Pt₆In₅B₂ (space group P6̄2m, no. 189) was studied in r2SCAN meta-GGA, where its shear modulus of elasticity equals 57.3 GPa, its Young's modulus E equals 152 GPa, its Poisson's coefficient ν equals 0.33, its ρ equals 13 g/cc, its bulk modulus (K) equals 146 GPa and its A^U equals 0.49.
Within r2SCAN meta-GGA, MgZnSb₄ (space group F222, no. 22) is found to have a shear modulus of elasticity of 18 GPa and a Young's modulus E of 47 GPa.
Within DFT (PBEsol), WNi₁₂Sn₂Te₂ (space group Amm2, no. 38) is found to have a shear modulus of elasticity of 51 GPa and a Young's modulus E of 129 GPa.
Within r2SCAN meta-GGA, ZrFe₄Al (space group F4̄3m, no. 216) is found to have a shear modulus of elasticity of 75 GPa.
ScFe₄In (space group F4̄3m, no. 216) was studied in r2SCAN meta-GGA, where its shear modulus of elasticity equals 65.6 GPa, its Young's modulus E equals 164 GPa, its Poisson's coefficient ν equals 0.25, its ρ equals 7.16 g/cc, its bulk modulus (K) equals 108 GPa and its A^U equals 0.39.
MnRhAl₂ (space group I4/mmm, no. 139) was studied in DFT (PBEsol), where its shear modulus of elasticity equals 80 GPa and its Young's modulus E equals 205 GPa.
As measured, Cr2AlC (P63/mmc) has a shear modulus of 105 GPa (polycrystal, ultrasonic speeds of sound) and a Young's modulus of 299 GPa (polycrystal, sintered, density 4.95 g/cm3, parallel to compaction direction). Within DFT (PBEsol), Cr2AlC MAX phase (space group P63/mmc) is found to have a shear modulus of elasticity of 147 GPa and a Young's modulus E of 355 GPa.
BaIr₂GeB (space group I4mm, no. 107) was studied in r2SCAN meta-GGA, where its shear modulus of elasticity equals 57.6 GPa, its Young's modulus E equals 143 GPa, its Poisson's coefficient ν equals 0.24, its ρ equals 10.3 g/cc, its bulk modulus (K) equals 83.6 GPa and its A^U equals 1.2.
In experiments on Cr3Si (Pm-3n), the shear modulus is 137 GPa and the Young's modulus is 351 GPa. A15 trichromium silicide was studied in DFT (PBEsol), where its shear modulus of elasticity equals 167 GPa and its Young's modulus E equals 414 GPa.
Within r2SCAN meta-GGA, Zr₄CoN₂ (space group Cmcm, no. 63) is found to have a shear modulus of elasticity of 112 GPa, a Young's modulus E of 277 GPa, a Poisson's coefficient ν of 0.24, a ρ of 7.14 g/cc, a bulk modulus (K) of 178 GPa and an A^U of 0.05.
Within r2SCAN meta-GGA, NbV₃Mo (space group C2/m, no. 12) is found to have a shear modulus of elasticity of 38.3 GPa, a Young's modulus E of 107 GPa, a Poisson's coefficient ν of 0.39, a ρ of 7.69 g/cc, a bulk modulus (K) of 167 GPa and an A^U of 1.6.
Within r2SCAN meta-GGA, Zr₂Ti₂SbAs (space group I4mm, no. 107) is found to have a shear modulus of elasticity of 63.3 GPa, a Young's modulus E of 164 GPa, a Poisson's coefficient ν of 0.29, a ρ of 6.87 g/cc, a bulk modulus (K) of 132 GPa and an A^U of 0.75.
Within r2SCAN meta-GGA, Si₂TeSe (space group R3̄m, no. 166) is found to have a shear modulus of elasticity of 48 GPa and a Young's modulus E of 112 GPa.
Mg₂GaSbN₄ (space group Pmn2₁, no. 31) was studied in r2SCAN meta-GGA, where its shear modulus of elasticity equals 74.5 GPa, its Young's modulus E equals 191 GPa, its Poisson's coefficient ν equals 0.28, its ρ equals 4.79 g/cc, its bulk modulus (K) equals 143 GPa and its A^U equals 0.14.
Ta₂NbPd (space group P4/mmm, no. 123) was studied in r2SCAN meta-GGA, where its shear modulus of elasticity equals 58.8 GPa, its Young's modulus E equals 161 GPa, its Poisson's coefficient ν equals 0.37, its ρ equals 13.5 g/cc, its bulk modulus (K) equals 203 GPa and its A^U equals 0.27.
Within r2SCAN meta-GGA, CrFe2Pt (space group P4/mmm) is found to have a shear modulus of elasticity of 108 GPa, a Young's modulus E of 270 GPa, a Poisson's coefficient ν of 0.24, a ρ of 11.3 g/cc, a bulk modulus (K) of 176 GPa and an A^U of 0.76.